{"compound": "wurtzite InN", "space_group": "P63mc", "system": "at 3 GPa", "method": "PET-OMAD-S (machine-learned potential)", "bulk modulus K [GPa]": 146, "experimental value": "InN (P63mc) at ambient pressure: bulk modulus = 125.5 GPa (powder, x-ray diffraction in a diamond-anvil cell)"}
{"compound": "YSeBr", "space_group": "Pmmn, orthorhombic", "method": "r2SCAN+D4", "total magnetic moment per atom [μB per atom]": 0.00}
{"compound": "Y2Te3", "space_group": "Fddd, orthorhombic", "method": "r²SCAN", "E_form [eV atom⁻¹]": -1.70}
{"compound": "LiBiCr2O8", "space_group": "P3", "system": "no spin", "method": "r2SCAN+rVV10", "volume per atom [Å^3/atom]": 20.5}
{"compound": "USnTe4", "space_group": "Imm2, orthorhombic", "method": "r2SCAN+rVV10", "density [g/cm3]": 7.14, "energy above the convex hull of competing phases [meV per atom]": 31, "crystal binding energy relative to isolated atoms [eV atom⁻¹]": 3.85}
{"compound": "HoPdPb", "space_group": "P-62m, hexagonal", "method": "r2SCAN, quasi-harmonic to first order", "α_V/3 at room temperature (r2SCAN) [×10⁻⁶ K⁻¹]": 13.8, "mean linear CTE (300–1000 K, r2SCAN) [×10⁻⁶ K⁻¹]": 14.2, "mode-averaged Grüneisen parameter at room temperature calculated with the r²SCAN functional": 2.09, "r2SCAN thermal pressure coefficient at room temperature [MPa/K]": 3.84}
{"compound": "GaBP2", "space_group": "P3m1", "system": "+3.6% biaxial strain in the (0001) plane", "method": "HSE06@PBE", "calculated E_g [eV]": 1.33}
{"compound": "Ni2ScSe4", "space_group": "C2/m, monoclinic", "method": "the learned potential PET-OMATPES, at its own relaxed structure and not DFT's", "volume V after geometry optimisation with a machine-learned force field [Å^3/atom]": 20.00, "formation energy from a machine learning potential at its own optimized geometries [eV atom⁻¹]": -0.837, "MLIP energy above competing phases (MLIP-relaxed structures) [meV per atom]": 96}
{"compound": "CoO(OH)", "space_group": "R3m, rhombohedral", "system": "no spin", "method": "r²SCAN", "calculated smallest valence-to-conduction band separation at the same k-point [eV]": 1.85}
{"compound": "α-quartz SiO2", "system": "start: r²SCAN", "method": "G0W0@r2SCAN", "lowest direct E_g^QP (G0W0 from r2SCAN) [eV]": 10.06, "r2SCAN-based G0W0 direct–fundamental gap difference [eV]": 0.31, "experimental value": "SiO2 (P42/mnm): optical gap = 8.75 eV (single crystal, 290 K, optical absorption threshold)"}
{"compound": "antiperovskite Mn3HgN", "space_group": "Pm-3m, cubic", "method": "r²SCAN", "energy of the FM state above the lowest magnetic order (collinear or noncollinear) [meV per magnetic atom]": 66}
{"compound": "L12 Ni3Si", "system": "+1.6% uniaxial strain along [111]", "method": "GGA-PBEsol", "min. optical phonon freq. at Γ (imag. as negative) [cm-1]": 199.7}
{"compound": "TlMg4AsSe4", "space_group": "R3m, rhombohedral", "method": "r2SCAN with spin-orbit coupling", "r2SCAN spin splitting at the valence band maximum [meV]": 0.000, "Rashba parameter at the VBM (r2SCAN) [eV Å]": 0.00, "r2SCAN spin splitting at the conduction band minimum [meV]": 0.000, "CBM Rashba splitting parameter calculated with r²SCAN [eV Å]": 0.02, "valley splitting at the valence band maximum (r2SCAN) [meV]": 0.000}
{"compound": "Pa3ZrS4", "space_group": "Pm-3m", "method": "PBEsol, at 300 K with vibrations", "finite-temperature volume V at room temperature (DFT-PBEsol, vibrations included) [Å^3/atom]": 19.59}
{"compound": "MgIn2HfO6", "space_group": "P-3m1", "method": "mBJ", "remark": "doubtful", "reciprocal of the direction-averaged inverse hole effective mass [m_e]": 2.493}
{"compound": "Nb3NiSi3", "space_group": "Immm, orthorhombic", "method": "GGA-PBEsol", "calculated E_g [eV]": 0.00}
{"compound": "Ti8Nb2Al2Sn3", "space_group": "P-6m2, hexagonal", "method": "r²SCAN", "density [g/cm3]": 6.13, "crystal binding energy relative to isolated atoms [eV atom⁻¹]": 4.81, "DOS at the Fermi level [per eV per atom]": 0.547}
{"compound": "TiNbO4", "space_group": "I-4m2", "system": "+0.8% biaxial strain in the (001) plane", "method": "GGA-PBE", "unit-cell parameter a [angstrom]": 3.957, "cell length c [angstrom]": 9.669, "density [g/cm3]": 4.493, "mean distance to the closest neighbouring atom [angstrom]": 2.017, "smallest first-neighbour distance of niobium [angstrom]": 2.015, "maximum distance from Nb to its first-shell neighbors [angstrom]": 2.018}
{"compound": "Cs2ZrTe3", "space_group": "Cmcm, orthorhombic", "method": "GGA-PBE", "density [g/cm3]": 4.37, "energy above the convex hull of competing phases [meV per atom]": -106, "crystal binding energy relative to isolated atoms [eV atom⁻¹]": 3.55}
{"compound": "Li2V5F12", "space_group": "P-3, trigonal", "method": "r2SCAN+rVV10", "E_form [eV atom⁻¹]": -3.01}
{"compound": "NaTaTe2", "space_group": "P63/mmc, hexagonal", "method": "HSE06+D3", "calculated smallest valence-to-conduction band separation at the same k-point [eV]": 1.45, "density [g/cm3]": 8.25, "energy above the convex hull of competing phases [meV per atom]": -2}
{"compound": "TaWTi2", "space_group": "Fm-3m, cubic", "method": "r²SCAN", "min. optical phonon freq. at Γ (imag. as negative) [cm-1]": 62.29}
{"compound": "ordered MgSn0.25Ge0.25Si0.5O3", "space_group": "P1, triclinic", "method": "HSE06@PBE", "calculated E_g [eV]": 4.67}
{"compound": "4H-PbI2", "method": "DD-RSH-CAM with spin-orbit coupling", "calculated excess of the smallest direct bandgap over the fundamental bandgap at the DD-RSH-CAM level [eV]": 0.00}